Calculated properties

Q: What does r2SCAN+rVV10 give for Ga$_4$BiAs$_3$ [Amm2]?
A: The linear thermal expansion coefficient α$_a$ at room temperature is 6.0 10⁻⁶/K, the coefficient of linear thermal expansion (CLTE) parallel to b at room temperature is 6.5 10⁻⁶/K and the lattice thermal expansion coefficient (1/c)(dc/dT) at room temperature is 7.4 10⁻⁶/K.

Q: What does r2SCAN give for MnP-type NiSi [Pnma]?
A: The linear thermal expansion coefficient α$_a$ at room temperature is 18.6 10⁻⁶/K, the coefficient of linear thermal expansion (CLTE) parallel to b at room temperature is -7.5 10⁻⁶/K and the lattice thermal expansion coefficient (1/c)(dc/dT) at room temperature is 17.8 10⁻⁶/K.
Measurements on NiSi (Pnma) find a linear thermal expansion coefficient of 12 10⁻⁶/K (approximate average for polycrystalline thin film).

Q: What does r2SCAN give for zircon-type LuVO4 [I41/amd]?
A: The linear thermal expansion coefficient α$_a$ at room temperature is 1.2 10⁻⁶/K, the coefficient of linear thermal expansion (CLTE) parallel to b at room temperature is 1.2 10⁻⁶/K and the lattice thermal expansion coefficient (1/c)(dc/dT) at room temperature is 9.0 10⁻⁶/K.
Experimentally, it has a linear thermal expansion coefficient of 3.6 10⁻⁶/K (in the basal plane, 298 to 1273 K, high-temperature powder XRD) and a linear thermal expansion coefficient of 11.8 10⁻⁶/K (zircon, along c, 298 to 1273 K, high-temperature XRD).